Simulation summary

* GeW<sub>2</sub>O<sub>6</sub> [#139]: DFT-r2SCAN volume 17.9 Å³/atom
* AgTe [#62]: RPBE (remark: it relaxed far from the starting structure) volume 29.2 Å³/atom [experiment: volume = 25.74 Å³/atom (diffraction)]
* Hf<sub>5</sub>TaFe<sub>4</sub> [#123]: DFT-r2SCAN volume 16.2 Å³/atom
* ordered Ba<sub>0.5</sub>Ca<sub>0.5</sub>As [#187]: SCAN volume 31.4 Å³/atom